Calculated properties

## NaLiFe2Cl6 (space group Pmn21, orthorhombic)
DFT-r2SCAN results
total magnetic moment per atom: 0.00 μ_B/atom

## Hf2(CN2)N2 (space group P-3m1, trigonal)
DFT-r2SCAN results
mass density: 8.20 g/cm3
decomposition energy (negative if stable): -41 meV per atom
cohesive energy Ec: 6.93 eV/atom

## Cr3Si-type Zr3Hg, wavelength: 633, thickness: 10
PBEsol, for the best-conducting or the mean polarisation results
remark: above a zero of ε1 at 0.40 eV that is too damped to count
energy of the first plasmon for the polarisation of highest conductivity or averaged over polarisations: 15.30 eV

## Zr2TcOs (space group Fm-3m, cubic), wavelength: 633, thickness: 10
r²SCAN, from the optical spectrum results
free-carrier plasma energy: 6.46 eV

## La4Pb3 (space group I-43d, cubic)
DFT-PBE results
total magnetic moment per atom: 0.00 μ_B/atom

## fcc NbH2, -2.4% uniaxial strain along [001]
DFT-r2SCAN results
remark: without LO-TO splitting
maximum zone-center phonon frequency (no LO-TO splitting): 1311 cm⁻¹

## NaNO3 (space group P63/mmc, hexagonal)
DFT-r2SCAN results
cell volume per atom: 14.8 A^3/atom
lab value: NaNO3 (R-3c): volume 12.50 Å³/atom (diffraction)

## MgTiS3 (space group R-3)
DFT-PBEsol results
cell volume per atom: 18.7 A^3/atom

## BeHgS2 (space group R3m, rhombohedral), +1.2% uniaxial strain along [0001]
DFT-PBEsol results
electron effective mass: 0.13 m_e

## ScPt3 (space group P63/mmc, hexagonal)
DFT-PBE results
mass density: 16.21 g/cm3
decomposition energy (negative if stable): 34 meV per atom
cohesive energy Ec: 6.19 eV/atom
DOS at the Fermi level: 0.79 per eV per atom

## Cu3ScS3 (space group P63/mmc, hexagonal)
DFT-HSE06 results
total magnetic moment per atom: 0.02 μ_B/atom

## V2Os (space group I4/mmm)
DFT-r2SCAN results
total magnetic moment per atom: 0.00 μ_B/atom